| Crystal | Space group | Functional | Result | measured |
|---|---|---|---|---|
| TiPd | P21/m | GGA-PBEsol | E_f -0.6 eV atom⁻¹ | - |
| zinc-blende AlAs | F-43m | SevenNet-0 (machine-learned potential) | average volume per atom 23 Å3/atom | volume = 22.67 Å³/atom (diffraction) |